DFT results

## Ba2GaVO6 (Fm-3m, No. 225), in the Ba2GaTaO6 lattice
LDA (VWN) results
theoretical min. direct gap: 1.429 eV

## Li2MgC2O6 (R-3m, No. 166)
evGW0@PBEsol results
theoretical min. direct gap: 7.152 eV

## Sn2GeSi5 (Pm)
r²SCAN results
remark: doubtful: the gap is so narrow that the bands may be crossed or inverted
theoretical min. direct gap: 0.032 eV

## Rb2NaLiSe2 (P-4m2), on the lattice of Cs2NaLiSe2
evGW@r²SCAN results
theoretical min. direct gap: 4.325 eV

## Zr3HfO8 (Pmm2, No. 25), +4.5% shear, axes [100] and [010]
r²SCAN results
theoretical min. direct gap: 4.548 eV

## YAlCO (P63mc, No. 186)
HSE results
theoretical min. direct gap: 3.135 eV
median ħω of optical transitions: 6.772 eV

## β-selenium dioxide, under biaxial strain of +0.8% in the (001) plane
HSE06+D3(BJ) results
theoretical min. direct gap: 5.523 eV
E_strain: 0.541 meV atom⁻¹
average in-plane normal stress (+ tensile, − compressive): 0.768 GPa

## half-Heusler ScRhTe, under biaxial strain of +1.5% in the (001) plane
TPSSh results
theoretical min. direct gap: 0.838 eV
E_strain: 4.710 meV atom⁻¹
average in-plane normal stress (+ tensile, − compressive): 2.697 GPa

## CuAu-ordered copper indium sulfide, under biaxial strain of +1.6% in the (001) plane
r²SCAN+D3(BJ) results
theoretical min. direct gap: 0.274 eV
measured: unstrained CuInS2 (chalcopyrite, I-42d): band gap 1.55 eV (direct)

## RbK2Ag3C6 (C2/m, No. 12)
GW (G0W0@HSE06) results
theoretical min. direct gap: 4.841 eV

## Cs2SnO2 (P-1, No. 2), in the Cs2PbO2 lattice
HSE results
theoretical min. direct gap: 2.303 eV

## SrSbAsO6 (P312, No. 149)
HISS results
theoretical min. direct gap: 6.189 eV

## cubic SrHfO3 (Pm-3m)
LDA results
theoretical min. direct gap: 3.892 eV
measured: SrHfO3 (Pnma): band gap 6.1 eV (film, spectroscopic ellipsometry)

## Ga3NPSb (Cm), (010) surface, 3.7 Å film
r²SCAN results
theoretical min. direct gap: 2.209 eV

## Cu2InGaS4 (I-42m, No. 121)
SCAN results
theoretical min. direct gap: 0.529 eV

## SiGeS4 (I-4)
HSE results
theoretical min. direct gap: 3.896 eV

## Ca2SnTe3 (Immm, No. 71)
HSE results
theoretical min. direct gap: 1.559 eV

## Al5P4Sb (R3m, No. 160)
r²SCAN+D3(BJ) results
theoretical min. direct gap: 1.105 eV

## HfSn2PtS8 (C2/m, No. 12), under biaxial strain of +1.5% in the (100) plane
r²SCAN results
theoretical min. direct gap: 1.135 eV

## K2CuCoH6, (11-20) slab, thickness t ≈ 11 Å (ordered-cell indices), F substitution at the outermost H sites
HSE results
theoretical min. direct gap: 2.328 eV

## K2TiH6 (P-62m, No. 189), in the K2HfH6 lattice
LDA results
theoretical min. direct gap: 2.750 eV

## MnGeO3 (C2/c), spins alternating (001) planes
HSE results
theoretical min. direct gap: 2.759 eV
largest on-site spin moment: 4.591 μ_B
measured: MnGeO3 (C2/c): ordered moment 4.29 μB (for Mn, 4 K, neutron powder diffraction)

## Ca2Ge4Se3S3 (P2/m, No. 10), in the Ca2Sn4Se3S3 lattice
HISS results
theoretical min. direct gap: 1.266 eV
m_h* (harmonic average over directions): 0.266 m_0

## Rb4OBrI (I4mm)
HSE results
theoretical min. direct gap: 1.859 eV
m_h* (harmonic average over directions): 1.296 m_0

## Ga7As4Sb3 (R3m, No. 160)
HISS results
theoretical min. direct gap: 0.566 eV
m_h* (harmonic average over directions): 0.133 m_0

## CaMgIn2I6 (Pm, No. 6)
HSE results
theoretical min. direct gap: 3.393 eV

## CZTS (Cu2ZnSnS4) (I-4, No. 82), +1% strain applied along the [001] axis
GW (G0W0@r²SCAN) results
theoretical min. direct gap: 0.854 eV

## C40H60N2O6 (P-1), at 1 GPa
HSE06+D3(BJ) results
theoretical min. direct gap: 1.715 eV
measured: C40H60N2O6 (P-1): optical gap 1.91 eV (film, optical absorption)

## Cs2TaOI5 (I4mm, No. 107)
TASK results
theoretical min. direct gap: 1.957 eV

## Cd2Zn2Se3Te (Pm)
GGA-PBEsol results
theoretical min. direct gap: 0.665 eV

## NaBC (P63/mmc)
HSE results
theoretical min. direct gap: 1.831 eV

## lithium indium selenide (LiInSe2) (P-4m2, No. 115)
HSE results
theoretical min. direct gap: 2.204 eV
m_h* (harmonic average over directions): 0.480 m_0
measured: LiInSe2 (Pna21): band gap 2.85 eV